When Cu10Al3 in #176 is calculated with r2SCAN meta-GGA, the position of the reflectivity dip is 410 nm and the reflectivity at the bottom of the spectral dip is 32 %.
When the (001) surface of PtVB5P6O26 in Pnc2 is calculated with r2SCAN meta-GGA, the surface energy per unit area is 2.1 J/m^2.
When beta-indium monoselenide is calculated with DD-RSH-CAM with spin-orbit coupling, the theoretical bandgap energy is 1.5 eV. Measurements on InSe (P63/mmc) find a band gap of 1.28 eV.
When PbInPuBr6 in #163 is calculated with HSE06 hybrid DFT, the theoretical bandgap energy is 2.6 eV.